First-principles data

Q: What does r²SCAN give for orthorhombic Th2Be2AlSi in Imm2?
A: The atomic volume is 20.1 A^3/atom.

Task: estimate the PBE result for CsFeF4 in Cmcm.
Answer: atomic volume 21.0 A^3/atom

Task: estimate the r2SCAN+rVV10 result for monoclinic HgSe6Br2 in C2/m.
Answer: atomic volume 27.6 A^3/atom

Task: estimate the PBEsol result for rhombohedral RbGeF3 in R3c.
Answer: atomic volume 19.8 A^3/atom

Q: What does PBEsol give for orthorhombic TiW3 in Cmmm?
A: The atomic volume is 15.7 A^3/atom.

Task: estimate the PBEsol result for rhombohedral MgZnO2 in R3m (+1.5% isotropic strain within the (0001) plane).
Answer: atomic volume 12.0 A^3/atom

Task: estimate the LDA result for ceria (CeO2) in Fm-3m (at 2 GPa).
Answer: atomic volume 12.8 A^3/atom
In experiments on CeO2 (Fm-3m) at ambient pressure, the volume is 13.20 Å³/atom (diffraction).

Q: What does r²SCAN give for orthorhombic KLiO in Cmce?
A: The atomic volume is 14.5 A^3/atom.

Task: estimate the LDA result for cubic Cd3HgS4 in P-43m.
Answer: atomic volume 24.1 A^3/atom

Task: estimate the r²SCAN result for triclinic Hg6Si3Te11 in P1.
Answer: atomic volume 34.4 A^3/atom

Q: What does r²SCAN give for chalcopyrite CdSnP2 in I-42d?
A: The atomic volume is 25.5 A^3/atom.

Q: What does r²SCAN give for tetragonal SrMoS4 in I41/a?
A: The atomic volume is 26.3 A^3/atom.

Q: What does vdW-DF2 give for cubic calcium magnesium tungstate in Fm-3m?
A: The atomic volume is 12.6 A^3/atom.
As measured, Ca2MgWO6 (P21/c) has a volume of 11.60 Å³/atom (293 K, diffraction).

Q: What does r²SCAN give for tetragonal Cs2La2Ti3O10 in I4/mmm?
A: The atomic volume is 14.6 A^3/atom.

Q: What does r2SCAN+rVV10 give for Li2PtN2 in P-3m1?
A: The atomic volume is 9.1 A^3/atom.

Q: What does PBE give for orthorhombic tantalum oxynitride in Pca21 (spin-restricted)?
A: The atomic volume is 10.6 A^3/atom.
When TaON (P21/c) is measured, the volume is 10.66 Å³/atom (diffraction).

Q: What does r²SCAN give for monoclinic Li4V2O5 in C2/m?
A: The atomic volume is 8.5 A^3/atom.

Q: What does MACE-MPA-0 (machine-learned potential) give for trigonal Ga3AlAsSb3 in P3m1 (+2% isotropic strain within the (10-10) plane)?
A: The atomic volume is 29.1 A^3/atom.

Task: estimate the r2SCAN+rVV10 result for rhombohedral InGeS3 in R-3.
Answer: atomic volume 22.3 A^3/atom

Q: What does PBEsol give for chalcopyrite copper indium telluride?
A: The atomic volume is 29.6 A^3/atom.
In experiments on CuInTe2 (I-42d), the volume is 29.33 Å³/atom (diffraction).

Task: estimate the PET-MAD-S 1.6 (machine-learned potential) result for B3N2As in I-4m2 (+1.6% biaxial strain in the (001) plane).
Answer: atomic volume 8.2 A^3/atom

Q: What does r²SCAN give for hexagonal Zr7Nb in P-6m2?
A: The atomic volume is 22.8 A^3/atom.

Q: What does Stillinger-Weber (force field) give for HgCdSe2 in R3m?
A: The atomic volume is 27.9 A^3/atom.

Q: What does r²SCAN give for tetragonal Np2Ru2Sn in P4/mbm?
A: The atomic volume is 20.6 A^3/atom.

Q: What does revPBE+D3(BJ) give for zinc-blende cadmium sulfide?
A: The atomic volume is 25.2 A^3/atom.
When CdS (F-43m) is measured, the volume is 24.81 Å³/atom (diffraction).

Q: What does r²SCAN give for KPS3 in Immm?
A: The atomic volume is 26.5 A^3/atom.

Task: estimate the r2SCAN+D4 result for cubic arsenic pentachloride in P-43m.
Answer: atomic volume 31.6 A^3/atom

Task: estimate the rev-vdW-DF2 result for HCl in Cmc21.
Answer: atomic volume 18.8 A^3/atom
As measured, it has a volume of 19.77 Å³/atom (diffraction).

Q: What does r²SCAN give for B2 LuMg in Pm-3m?
A: The atomic volume is 25.7 A^3/atom.
In experiments on it, the volume is 25.33 Å³/atom (diffraction).

Task: estimate the r2SCAN+rVV10 result for monoclinic mercury(II) bromide iodide in Cm.
Answer: atomic volume 35.8 A^3/atom

Q: What does PBEsol give for orthorhombic Th5Pt2In4 in Pbam?
A: The atomic volume is 25.7 A^3/atom.

Q: What does r²SCAN give for hexagonal tantalum nitride in P63/mmc?
A: The atomic volume is 10.6 A^3/atom.
Experiment gives it a volume of 9.89 Å³/atom (diffraction).